[r2SCAN+rVV10] K₂Sc₂SnS₆ in C2/m, monoclinic, at 300 kelvin: cutoff frequency for 50% of the phonon heat transport in 100 nm grains = 63 1/cm, cutoff frequency for 90% of the phonon heat transport in 100 nm grains = 248 1/cm
[PET-OMAD-S (machine-learned potential)] α-PbO2-type germanium dioxide, under +5.4% shear between [001] and [010] (remark: without LO-TO splitting): highest Γ-point phonon frequency = 786 1/cm; vs experiment: unstrained GeO2 (rutile-type, P42/mnm): highest zone-centre phonon = 873 cm⁻¹ (300 K, micro-Raman spectroscopy)
[r²SCAN] Mg₃Rh₅B₂ in P4/mbm, tetragonal: formation energy = -0.60 eV atom⁻¹
[r²SCAN] Zr3IrAl3 in Cmcm: mean atomic volume = 18.6 A^3/atom
[r2SCAN+U] ZnNi₄O₅ in C2/m, monoclinic: B/G = 2.09, longitudinal elastic wave velocity (vl) = 7.08 km/s, transverse speed of sound = 3.82 km/s, average elastic wave velocity vm = 4.27 km/s, Debye temperature θD = 605 K, amorphous limit of the lattice thermal conductivity = 1.9 W/(m K)
[r²SCAN] AlAsO₄ (aluminum arsenate) in Cmmm, orthorhombic: mean linear thermal expansion coefficient at 300 K within the full quasi-harmonic approximation (r2SCAN) = 6.2 ×10⁻⁶ K⁻¹, fraction of the positive contribution to thermal expansion canceled by modes with negative Grüneisen parameters at 300 K (r2SCAN) = 0.00 %, lattice heat conductivity over linear thermal expansivity (λ_lat/α) at 300 K with the r2SCAN functional = 8.20 MW/m
[SevenNet-l3i5 (machine-learned potential)] Rb₃CoH₆ in Fm3̄m, cubic, biaxial ε∥ = -1.2%, (111) plane: energy relative to the unstrained structure = 0.718 meV per atom, average in-plane stress (σxx + σyy)/2 (tensile > 0) = -0.587 GPa
[r2SCAN+rVV10] BaPd₂SnBi in P2₁/m, monoclinic: ħω_p (intraband, unscreened) = 3.94 eV, lowest principal unscreened plasma frequency = 2.48 eV, lowest plasmon frequency = 11.23 eV, plasmonic figure of merit −ε′/ε″ at 633 nm = 0.50, percentage of solar radiation absorbed by an opaque slab = 42 %, light transmittance τv of a 10 nm layer = 40 %
[r2SCAN with HSE06 band edges] CdSe(0001)–RhSi interface (remark: this method failed a lab check: a barrier's change between two contacts on one III–V crystal; this method failed a lab check: a barrier's change between two nitrides or other such compounds on Si or Ge): Schottky barrier height for electrons = -0.16 eV, Schottky barrier height for holes = 1.58 eV
[MS2] V₄SnO₂Se in P6̄m2, hexagonal (remark: doubtful: it includes the strain energy of another functional's geometry): formation energy = -0.98 eV atom⁻¹
[r²SCAN] MnV₂Te₄ in C2/m, monoclinic: elastic stiffness C11 = 88.3 GPa, elastic stiffness C12 = 29.3 GPa, elastic stiffness C13 = 30.2 GPa, elastic stiffness C22 = 100 GPa, elastic stiffness C23 = 36.7 GPa, elastic stiffness C33 = 96.9 GPa
[r2SCAN+U] Rb₃Sr₂UO₆ in C2/m, monoclinic, at 300 kelvin: cutoff frequency for 50% of the phonon heat transport in 100 nm grains = 71 1/cm, cutoff frequency for 90% of the phonon heat transport in 100 nm grains = 383 1/cm
[PBEsol+DMFT] MnGe in P213, -2% biaxial strain in the (111) plane: largest paramagnetic-state d-shell local moment at long times = 1.204 Bohr magnetons, instantaneous d-shell moment (maximum over sites) = 2.247 Bohr magnetons, QP mass enhancement = 2.483
[r²SCAN] (001) Sc₂Cr₄Al₃C₃ surface in C2/c, monoclinic, outermost layer Sc, subsurface 2 Cr and, on the other side, outermost layer 3 Al, subsurface Sc: averaged surface energy E_surf = 1.86 J/m², mean direction-averaged surface stress (tensile positive) = -0.5 N/m
[r²SCAN] K₂VO₂F₃ in Pnma, orthorhombic: B/G = 1.81, longitudinal elastic wave velocity (vl) = 4.69 km/s, transverse speed of sound = 2.65 km/s, average elastic wave velocity vm = 2.95 km/s, Debye temperature θD = 359 K, amorphous limit of the lattice thermal conductivity = 0.93 W/(m K)
[PBEsol] CsRbSc2O4 in P-6m2: elastic Debye temperature θD = 449.5 K